Task: estimate the DFT-r2SCAN result for GdCr2Al20 (space group Fd-3m).
Answer: hull distance 3 meV per atom, cohesive energy Ec 3.75 eV atom⁻¹, total density of states (TDOS) at EF 0.42 per eV per atom, γ_bare 22.5 mJ/(mol K²) and theoretical density 3.60 g/cm^3

Task: estimate the PBEsol+DMFT result for a (10-11)-oriented V2WMo2 surface (space group R-3m) (film thickness 3.6 Å).
Answer: electronic heat capacity coefficient 29.230 mJ/(mol K²)

Q: What does r2SCAN+rVV10 give for Tl3Ce3TiS8 (space group R-3m)?
A: The hull distance is 69 meV per atom, the cohesive energy Ec is 4.90 eV atom⁻¹, the total density of states (TDOS) at EF is 0.43 per eV per atom, the γ_bare is 15.0 mJ/(mol K²), the theoretical density is 5.30 g/cm^3 and the formation energy with SOC is -1.559 eV atom⁻¹.

Q: What does DFT-r2SCAN give for Ti4AuC3 (space group P6_3/mmc)?
A: The hull distance is 4 meV per atom, the cohesive energy Ec is 6.51 eV atom⁻¹, the total density of states (TDOS) at EF is 0.42 per eV per atom, the γ_bare is 8.00 mJ/(mol K²), the theoretical density is 7.32 g/cm^3 and the formation energy with SOC is -0.895 eV atom⁻¹.

Q: What does PBEsol+DMFT give for Co2ZnGe (space group P4/mmm)?
A: The electronic heat capacity coefficient is 7.884 mJ/(mol K²).

Q: What does DFT-r2SCAN give for SrAgAl (space group Pnma)?
A: The hull distance is 25 meV per atom, the cohesive energy Ec is 3.02 eV atom⁻¹, the total density of states (TDOS) at EF is 0.35 per eV per atom, the γ_bare is 2.49 mJ/(mol K²) and the theoretical density is 4.99 g/cm^3.

Task: estimate the PBEsol+DMFT result for NbPt2Ni (space group C2/m).
Answer: electronic heat capacity coefficient 17.864 mJ/(mol K²)

Q: What does DFT-r2SCAN give for YPtSn (space group P-62m)?
A: The S_vib at 50 K is 15.9 J/(mol K), the S_vib at 100 K is 47.7 J/(mol K), the S_vib at 200 K is 92.7 J/(mol K), the S_vib at 298 K is 121.2 J/(mol K), the S_vib at 600 K is 172.5 J/(mol K) and the S_vib at 1000 K is 210.6 J/(mol K).

When Zr2Ir (I4/mcm) is measured, the band gap is 0 eV (a metal, no gap) and the Sommerfeld coefficient is 17.4 mJ/(mol K²) (by heat capacity, on a polycrystal).
Task: estimate the PBEsol+DMFT at 600 K with a fixed double counting, paramagnetic result for Zr2Ir (space group I4/mcm) (double counting: fixed, bands: pbesol, kelvin: 600).
Answer: band gap of the paramagnetic state from DMFT 0.0 eV, effective mass enhancement from dynamical mean-field theory 1.00, DMFT Sommerfeld coefficient per mole of formula units 8.3 mJ/(mol K²), DMFT long-time local moment along one axis in the paramagnetic state, maximum over sites 0.00 μB and largest unscreened (instantaneous) local moment along one axis within DMFT 1.32 μB

Q: What does DFT-r2SCAN give for Sr2CaPt2 (space group Immm)?
A: The hull distance is 53 meV per atom, the cohesive energy Ec is 4.20 eV atom⁻¹, the total density of states (TDOS) at EF is 0.37 per eV per atom, the γ_bare is 4.35 mJ/(mol K²), the theoretical density is 7.23 g/cm^3 and the formation energy with SOC is -0.748 eV atom⁻¹.

Q: What does PBEsol+DMFT give for Mg2Ru2O8ClF (space group Cm)?
A: The electronic heat capacity coefficient is 38.36 mJ/(mol K²).

Q: What does DFT-r2SCAN give for Hf3ZnAl3 (space group C2/m)?
A: The hull distance is 73 meV per atom, the cohesive energy Ec is 4.87 eV atom⁻¹, the total density of states (TDOS) at EF is 0.46 per eV per atom, the γ_bare is 7.56 mJ/(mol K²), the theoretical density is 8.95 g/cm^3 and the formation energy with SOC is -0.391 eV atom⁻¹.

Task: estimate the DFT-r2SCAN result for SrAgAuIn (space group R3m).
Answer: hull distance 79 meV per atom, cohesive energy Ec 3.10 eV atom⁻¹, total density of states (TDOS) at EF 0.44 per eV per atom, γ_bare 4.16 mJ/(mol K²), theoretical density 8.17 g/cm^3 and formation energy with SOC -0.484 eV atom⁻¹

Task: estimate the r2SCAN+rVV10 result for amorphous Hf82Zr10La8 oxide (remark: a learned potential made the glass).
Answer: S_vib at T = 300 K 2.47 k_B per atom and zero-point energy per atom 66.4 meV per atom

Task: estimate the DFT-r2SCAN result for Hf2Ta4Ga3C3 (space group C2/c).
Answer: hull distance 0.0 meV per atom, cohesive energy Ec 7.03 eV atom⁻¹, total density of states (TDOS) at EF 0.26 per eV per atom, γ_bare 7.3 mJ/(mol K²), theoretical density 12.47 g/cm^3 and formation energy with SOC -0.708 eV atom⁻¹

Task: estimate the DFT-r2SCAN result for Ga4TiO8 (space group C2/m).
Answer: constant-volume heat capacity at 50 K 25 J/(mol K), constant-volume heat capacity at 100 K 86 J/(mol K), constant-volume heat capacity at 200 K 182 J/(mol K), constant-volume heat capacity at 298 K 237 J/(mol K), constant-volume heat capacity at 600 K 296 J/(mol K) and constant-volume heat capacity at 1000 K 313 J/(mol K)

Task: estimate the r2SCAN, harmonic, at constant volume result for Sr3Nb4O8Te (space group P2_1/m).
Answer: constant-volume heat capacity at 298 K (r2SCAN, harmonic approximation) 317 J/(mol K)

Q: What does PBEsol+DMFT give for RuCo2NiSi2 (space group P3m1)?
A: The electronic heat capacity coefficient is 25.026 mJ/(mol K²).

Q: What does DFT-r2SCAN give for Sr2AuZn4Ge3 (space group P-4m2)?
A: The hull distance is 24 meV per atom, the cohesive energy Ec is 2.91 eV atom⁻¹, the total density of states (TDOS) at EF is 0.27 per eV per atom, the γ_bare is 6.4 mJ/(mol K²), the theoretical density is 7.00 g/cm^3 and the formation energy with SOC is -0.454 eV atom⁻¹.

Task: estimate the DFT-r2SCAN result for amorphous Fe0.51Co0.23B0.26 (remark: a learned potential made the glass).
Answer: S_vib at T = 300 K 2.81 k_B per atom and zero-point energy per atom 52.7 meV per atom

Task: estimate the DFT-r2SCAN result for VRh3 (space group P63/mmc).
Answer: hull distance 0.0 meV per atom, cohesive energy Ec 5.67 eV atom⁻¹, total density of states (TDOS) at EF 0.58 per eV per atom, γ_bare 5.44 mJ/(mol K²) and theoretical density 11.13 g/cm^3

Task: estimate the PBEsol+DMFT result for TaCr2C (space group Cmmm).
Answer: electronic heat capacity coefficient 12.800 mJ/(mol K²)

Task: estimate the DFT-r2SCAN result for CuCrHfS4 (space group Imma).
Answer: constant-volume heat capacity at 50 K 35.7 J/(mol K), constant-volume heat capacity at 100 K 85.4 J/(mol K), constant-volume heat capacity at 200 K 138.6 J/(mol K), constant-volume heat capacity at 298 K 156.8 J/(mol K), constant-volume heat capacity at 600 K 170.1 J/(mol K) and constant-volume heat capacity at 1000 K 172.9 J/(mol K)

In the lab, Ti2Rh (phase not stated) shows a Sommerfeld coefficient of 4.74 mJ/(mol K²) (low-temperature specific heat) and a density of 6.76 g/cm³.
Task: estimate the DFT-r2SCAN result for Ti2Rh (space group I4/mmm).
Answer: hull distance 0.0 meV per atom, cohesive energy Ec 5.60 eV atom⁻¹, total density of states (TDOS) at EF 0.40 per eV per atom, γ_bare 2.82 mJ/(mol K²) and theoretical density 7.23 g/cm^3

Q: What does DFT-r2SCAN give for BaMg9Ga2 (space group I4_1/amd)?
A: The hull distance is 23 meV per atom, the cohesive energy Ec is 2.08 eV atom⁻¹, the total density of states (TDOS) at EF is 0.40 per eV per atom, the γ_bare is 11.3 mJ/(mol K²) and the theoretical density is 2.88 g/cm^3.

Q: What does DFT-PBEsol give for ordered In0.5Al0.5P0.5As0.5 (space group Pmm2)?
A: The frequency of the lowest Γ-point optical mode (negative values denote imaginary frequencies) is 75.76 cm^-1, the linear CTE α_avg (300 K) is 3.970 ppm/°C, the average Grüneisen parameter at 300 K is 0.538, the heat capacity at 300 K under constant pressure is 44.80 J/(mol K) and the S(298.15 K) is 60.18 J/(mol K).

Task: estimate the DFT-r2SCAN result for SrCa2YPd (space group P4/mmm).
Answer: hull distance 97 meV per atom, cohesive energy Ec 3.11 eV atom⁻¹, total density of states (TDOS) at EF 0.61 per eV per atom, γ_bare 7.15 mJ/(mol K²) and theoretical density 3.29 g/cm^3

Q: What does DFT-r2SCAN give for FePd4Ag2 (space group R-3m)?
A: The hull distance is 63 meV per atom, the cohesive energy Ec is 3.89 eV atom⁻¹, the total density of states (TDOS) at EF is 0.61 per eV per atom, the γ_bare is 10.01 mJ/(mol K²) and the theoretical density is 10.87 g/cm^3.

Task: estimate the DFT-r2SCAN result for La2PdSn6 (space group Amm2).
Answer: hull distance 27 meV per atom, cohesive energy Ec 4.14 eV atom⁻¹, total density of states (TDOS) at EF 0.28 per eV per atom, γ_bare 5.94 mJ/(mol K²), theoretical density 7.35 g/cm^3 and formation energy with SOC -0.641 eV atom⁻¹

Task: estimate the DFT-r2SCAN result for tetragonal lanthanum vanadate (LaVO4) (space group I4_1/amd).
Answer: S_vib at 50 K 9.6 J/(mol K), S_vib at 100 K 34.8 J/(mol K), S_vib at 200 K 86.4 J/(mol K), S_vib at 298 K 127.8 J/(mol K), S_vib at 600 K 216.0 J/(mol K) and S_vib at 1000 K 288.0 J/(mol K)

Q: What does PBEsol+DMFT give for a (001)-oriented Nb2W surface (space group I4/mmm) (film thickness 9.7 Å)?
A: The electronic heat capacity coefficient is 12.828 mJ/(mol K²).

Task: estimate the r2SCAN+rVV10 result for Ba2VSe4 (space group P21/m).
Answer: constant-volume heat capacity at 50 K 86.8 J/(mol K), constant-volume heat capacity at 100 K 131.6 J/(mol K), constant-volume heat capacity at 200 K 158.2 J/(mol K), constant-volume heat capacity at 298 K 166.6 J/(mol K), constant-volume heat capacity at 600 K 172.2 J/(mol K) and constant-volume heat capacity at 1000 K 173.6 J/(mol K)